Simulation summary

C16H12FNO5S [P-1] / r²SCAN+rVV10 / ΔE_hull: 297 meV per atom / atomization energy per atom: 5.12 eV per atom / density: 1.57 g cm⁻³
Ba2GeAs2 [P21/c], interstitial H / r²SCAN, against HSE06's band edges / donor ionization energy: 0.51 eV / distance of the deepest charge transition level from the closer band edge: 0.40 eV / acceptor transition level relative to the valence band maximum: 0.58 eV / formation energy of interstitial H⁺ with the Fermi level at the valence band maximum: 0.92 eV
TiAuGa2 [P4/mmm], in the TiAuAl2 lattice / PBEsol (remark: without LO-TO splitting) / highest-frequency Γ mode without LO–TO splitting: 253 cm⁻¹
PdPtAuZn [P4mm] / r²SCAN / σ_abs/V for a small spherical nanoparticle in water at λ = 400–700 nm: 20 μm²/μm³ / σ_abs/V for a small spherical nanoparticle in water at λ = 700–1350 nm: 5.7 μm²/μm³
Cd4SnSiO8 [I-4] / r²SCAN+D3(BJ)-ATM / electron effective mass m*: 0.27 m_e
rhombohedral CrBr3 / HSE06+D3 (remark: D3 may have made this false) / Cr spin magnetic moment ms: 2.89 μB [lab value: ordered moment = 2.83 μB (rhombohedral BiI3 type, for Cr, polarized neutron diffraction)]
K2MgUS4 [P2/m] / r²SCAN+rVV10 / ΔE_hull: 28 meV per atom / atomization energy per atom: 4.45 eV per atom / density: 3.96 g cm⁻³ / ΔHf (incl. SOC): -1.708 eV per atom
BaTi0.75Sn0.25O3/Na0.5K0.5TaO3 interface on BaTi0.75Sn0.25O3(001) / a dielectric-dependent hybrid + SOC (remark: this method failed a lab check: barrier for electrons) / Ec(second layer) - Ec(first layer): 0.301 eV
GeNb9O9Br20F [Cm] / r²SCAN / formation energy per atom: -1.71 eV per atom
ScMgFe4 [F-43m] / r²SCAN / magnetic moment per atom: 1.49 μB per atom
Ba2ZnAs2 [Ibam], temperature: 600 K / r²SCAN+rVV10 / frequency at 50% cumulative lattice thermal conductivity for 100 nm grains: 39 cm⁻¹ / frequency at 90% cumulative lattice thermal conductivity for 100 nm grains: 98 cm⁻¹
YBiOS2 [P4/nmm], temperature: 300 K / r²SCAN+rVV10 / median velocity of phonons carrying heat along the best-conducting direction: 2.2 km/s / τ_median of heat carriers along the axis of largest κ: 3.8 ps
K2Y2US6 [C2/m] / HSE06 / calculated minimum direct band gap: 2.76 eV
NaAcOBr2 [P4/nmm] / r²SCAN + SOC / hole-band spin splitting: 0.00 meV / VB spin-splitting coefficient α: 0.00 eV Å / spin-orbit-induced spin splitting in the conduction band: 0.00 meV / CB spin-splitting coefficient α: 0.00 eV Å
Y2WC2 [P42/mnm] / r²SCAN / Drude plasma energy ħΩ_p: 2.33 eV / rms electron group velocity at EF: 3.00 ×10⁵ m/s / resistivity–mean free path product (ρλ): 28.6 ×10⁻¹⁶ Ω m² / smallest intraband plasma frequency: 2.01 eV / maximum plasma energy ħω_p: 2.47 eV / ρλ product along the best axis: 26.1 ×10⁻¹⁶ Ω m²
ordered Ba0.75Sr0.25Te [Cmmm] / r²SCAN+rVV10 / average Bader volume per Ba atom: 29.4 Å^3 / average Bader volume per Sr atom: 21.7 Å^3 / average Bader volume per Te atom: 55.8 Å^3